{"compound": "Mo3SiC2", "space_group": "P6_3/mmc", "method": "r2SCAN", "mean atomic volume [Å³/atom]": 11.9}
{"compound": "Zr4AuGa3", "space_group": "Pmm2", "method": "r2SCAN", "mean atomic volume [Å³/atom]": 19.7}
{"compound": "Sc2Ga3", "space_group": "Immm", "system": "biaxial ε∥ = +1.5%, (100) plane", "method": "PET-OMAD-S (machine-learned potential)", "mean atomic volume [Å³/atom]": 18.6}
{"compound": "LiAlVF6", "space_group": "P-31c", "method": "r2SCAN+U", "mean atomic volume [Å³/atom]": 10.8}
{"compound": "BaAu2HfSe3S", "space_group": "P1", "method": "BEEF-vdW", "mean atomic volume [Å³/atom]": 30.2}
{"compound": "SrTlO6I", "space_group": "P312", "method": "SevenNet-0+D3(BJ) (machine-learned potential)", "mean atomic volume [Å³/atom]": 15.4}
{"compound": "MgNi2O3", "space_group": "Immm", "method": "r2SCAN", "mean atomic volume [Å³/atom]": 9.1}
{"compound": "Ni7Hg", "space_group": "Fm-3m", "method": "MACE-MPA-0 (machine-learned potential)", "mean atomic volume [Å³/atom]": 12.1}
{"compound": "La2In3", "space_group": "Fdd2", "method": "r2SCAN", "mean atomic volume [Å³/atom]": 29.9}
{"compound": "Sc7O6N2", "space_group": "P-1", "method": "r2SCAN", "mean atomic volume [Å³/atom]": 11.6}
{"compound": "Ba2CuHgO4", "space_group": "P4/mmm", "method": "r2SCAN", "mean atomic volume [Å³/atom]": 18.2}
{"compound": "BaSrCuP2", "space_group": "Cmc21", "method": "r2SCAN", "mean atomic volume [Å³/atom]": 27.2}
{"compound": "BiCu16Al15Se16S16", "space_group": "C2", "method": "r2SCANh", "mean atomic volume [Å³/atom]": 20.3}
{"compound": "W3Rh5", "space_group": "Amm2", "system": "at a pressure of 6 GPa", "method": "PBEsol", "mean atomic volume [Å³/atom]": 13.9}
{"compound": "Ti2Cu3Al", "space_group": "Cmmm", "method": "r2SCAN", "mean atomic volume [Å³/atom]": 13.9}
{"compound": "CaNi2Ga", "space_group": "R-3m", "method": "r2SCAN", "mean atomic volume [Å³/atom]": 15.4}
{"compound": "Ti5Te", "space_group": "Cmmm", "system": "at a pressure of 4 GPa", "method": "r2SCAN", "mean atomic volume [Å³/atom]": 17.1}
{"compound": "K2MgSiS4", "space_group": "I-42m", "method": "r2SCAN+D3(BJ)-ATM", "mean atomic volume [Å³/atom]": 22.9}
{"compound": "InGa3As2Sb2", "space_group": "Amm2", "method": "r2SCAN", "mean atomic volume [Å³/atom]": 27.3}
{"compound": "CaFe2Si2", "space_group": "Fmmm", "method": "HSEsol", "remark": "doubtful", "mean atomic volume [Å³/atom]": 15.9}
{"compound": "ZrPd3", "space_group": "Pm-3m", "method": "optPBE-vdW", "mean atomic volume [Å³/atom]": 16.5, "experiment": "ZrPd3 (P63/mmc): volume = 15.74 Å³/atom (diffraction)"}
{"compound": "Fe2Rh3Cu", "space_group": "P-3m1", "method": "r2SCAN", "mean atomic volume [Å³/atom]": 13.2}
{"compound": "NiRhP", "space_group": "P4/nmm", "method": "r2SCAN", "mean atomic volume [Å³/atom]": 11.8}
{"compound": "Na4Mg3CdH12", "space_group": "P2_1/c", "method": "r2SCAN", "mean atomic volume [Å³/atom]": 11.3}
{"compound": "Sc3RuCo2Ga3", "space_group": "P-62m", "method": "r2SCAN", "remark": "doubtful", "mean atomic volume [Å³/atom]": 15.8}
{"compound": "NdN", "space_group": "Fm-3m", "method": "LAK", "mean atomic volume [Å³/atom]": 17.6, "experiment": "volume = 16.87 Å³/atom (diffraction)"}
{"compound": "purple plague (AuAl2)", "space_group": "Fm-3m", "method": "PBEsol", "mean atomic volume [Å³/atom]": 18.0, "experiment": "volume = 18.00 Å³/atom (diffraction)"}
{"compound": "FeGa2", "space_group": "Fddd", "method": "HSE06", "mean atomic volume [Å³/atom]": 12.8}
{"compound": "Ag2AuAl", "space_group": "F-43m", "method": "r2SCAN", "mean atomic volume [Å³/atom]": 16.7}
{"compound": "C22H10Cl4N2", "space_group": "P-1", "system": "at a pressure of 1 GPa", "method": "rVV10", "mean atomic volume [Å³/atom]": 11.3, "experiment": "C22H10Cl4N2 (P-1) at ambient pressure: volume = 12.57 Å³/atom (174 K, diffraction)"}
{"compound": "Bi2CuAlS5", "space_group": "Pnma", "method": "r2SCAN+rVV10", "mean atomic volume [Å³/atom]": 21.8}
{"compound": "Zr6RuAs2", "space_group": "P-62m", "method": "r2SCAN", "mean atomic volume [Å³/atom]": 19.9}